Calculated properties

crystal & space group & case & experiment & functional & remark & result \\
\hline
SrCaMgTeO6 & Cm & - & - & HSEsol+SOC & - & calculated band gap 5.10 eV \\
PtCu & Pmmn & - & - & DFT (LDA) & - & V/N 13.0 Å3/atom \\
Rb2UZrO6 & Fm-3m & - & - & r²SCAN+SOC & - & VB spin splitting 0.00 meV; valence-band spin-splitting constant 0.00 eV Å; magnitude of the conduction-band spin splitting 0.00 meV; spin-splitting coefficient αCB 0.00 eV Å \\
Cu2CdGeTe2Se2 & C2 & missing Ge atom (VGe) & - & r²SCAN+rVV10 with HSE06 band edges & further charges may be stable & zero-phonon line energy E_ZPL for capture of a hole by the defect with charge +1 0.41 eV; relaxation energy E_rel (hole capture, initial charge +1) 0.16 eV; mean phonon energy ħω for hole capture at q = +1 11 meV; lower limit of the Huang-Rhys parameter for hole capture at q = +1 14.7; classical NMP hole-capture barrier (initial charge state +1) 0.10 eV; vertical emission energy for radiative hole capture by the +1 state 0.25 eV \\
3C-silicon carbide & F-43m & Mo substituting for Si (MoSi) & - & r²SCAN with HSE06 band edges & - & ZPL of the conduction-band-to-defect transition (initial charge state +2) 1.34 eV; relaxation energy E_rel (electron capture, initial charge +2) 0.33 eV; avg. phonon energy (e⁻ capture at q = +2) 96 meV; lower limit on the Huang–Rhys factor for electron capture by a center of charge +2 3.4; classical barrier height Eb for radiationless electron capture at defect charge +2 0.78 eV; Eem (radiative e⁻ capture, initial charge +2) 1.01 eV \\
famatinite Cu3SbS4 & - & at 300 K & - & DFT (r2SCAN) & - & third- to second-order force ratio F3/F2 in percent at classical thermal displacements 25; four-phonon share of heat-carrying phonon scattering in per cent 20; percentage contribution of tunneling to thermal conductivity 3 \\
Y11Fe4Ga9 & Cmmm & - & - & DFT (r2SCAN) & - & V/N 21.4 Å3/atom \\
AgNi2VS4 & P-42m & - & - & DFT (r2SCAN) & - & highest phonon frequency ω_max 442 cm^-1; DOS-weighted average phonon frequency ωav 222 cm^-1; ΘD from the first moment of the phonon DOS 427 K; largest phonon band gap 48 cm^-1; zero-point vibrational energy (ZPVE) 41.4 meV atom⁻¹; gravimetric heat capacity at constant volume (298 K) 0.438 kJ/(kg K) \\
film of Al(110) on AlP(110) & - & - & - & r²SCAN+rVV10 & this method failed a lab check: work of separation & ideal work of separation 1.09 J/m^2 \\
S (sulfur) & I4/mmm & at 1 GPa & S (native sulfur, Fddd) at ambient pressure: band gap = 2.6 eV (approximate) & optPBE-vdW & - & calculated band gap 0.00 eV \\
NaFeMo2O8 & C2/c & - & - & r²SCAN+U & - & spacing between the uppermost valence band and the next one of like spin 0.00 eV \\
CaPbF6 (calcium hexafluoroplumbate) & Fm-3m & at 8 GPa & - & G0W0+BSE & - & Eb^exc of the direct-exciton ground state 3.006 eV; photon energy of the first optically allowed exciton resonance 5.902 eV; real part of the complex refractive index at 589 nm with excitonic effects 1.451 \\
KNaCeF6 & P-3 & - & - & hybrid DFT (HSE06) & - & calculated band gap 4.57 eV \\
KLiO(001) slab & Cmce & 12.8 Å film & - & MACE-MPA-0+D3(BJ) (machine-learned potential) & - & surface energy σ 1.12 J/m^2 \\
Sc2AsN & P4/mmm & - & - & DFT (r2SCAN) & - & electronic density of states near the Fermi level (within about 0.4 eV) 0.072 states/eV per atom \\
Sr5Ca4 & I4/mmm & - & - & DFT (r2SCAN) & - & electric field gradient Vzz at Ca -0.09 ×10²¹ V/m²; asymmetry parameter η of the Ca EFG tensor 0.84; abs(CQ) for Ca 0.088 MHz; highest nuclear quadrupole resonance frequency of calcium 0.017 MHz \\
LaBi0.767Te0.233 & Fm-3m & statistically disordered mixed crystal & - & r²SCAN+rVV10 & - & formation enthalpy -1.45 eV per atom \\
Y2Pd & Pnma & - & - & DFT (r2SCAN) & - & bulk resistivity times mean free path along the axis where the product is largest 34.6 ×10⁻¹⁶ Ω m² \\
Ti5Ru3 & P4/mmm & - & - & DFT (r2SCAN) & - & elastic stiffness C11 379 GPa; elastic stiffness C12 93.8 GPa; elastic stiffness C13 109 GPa; elastic stiffness C33 314 GPa; elastic stiffness C44 84.9 GPa; elastic stiffness C66 74.1 GPa \\
beta-germanium nitride & P63/m & - & a = 8.032, c = 3.078 Å (β); Ge3N4 (phase not stated): density = 5.25 g/cm³ (300 K) & DFT (r2SCAN) & - & ρ 5.256 g/cm3; nearest-neighbor distance averaged over all atoms 1.836 angstrom; cell parameter a 8.051 angstrom; unit-cell parameter c 3.083 angstrom; average distance from the Ge site to its 4 nearest neighbors 1.839 angstrom \\
scheelite-type ScVO4 & I41/a & - & ScVO4 (I41/amd): optical gap = 3.49 eV (77 K, lowest band of the luminescence excitation spectrum) & r²SCANh & - & calculated band gap 3.73 eV \\
BaMgAl2Si & Imm2 & - & - & PET-MAD-S 1.6 (machine-learned potential) & - & lowest optical-branch frequency at the BZ center (negative for an imaginary mode) 121.7 cm^-1 \\
wurtzite-derived Mg2PN3 & - & vanadium substituting for Mg & - & r²SCAN with HSE06 band edges & - & acceptor ionization energy (0/-) 4.11 eV; (0/-) defect level below the bottom of the conduction band 0.95 eV \\
C6H15BrN3NaO3 & P31c & - & - & r²SCAN+rVV10 & - & B/G ratio 1.91; P-wave velocity VP 4.53 km s⁻¹; speed of sound (transverse waves) 2.51 km s⁻¹; average elastic wave velocity vm 2.80 km s⁻¹; ΘD 411 K; κL,min 1.3 W/m·K \\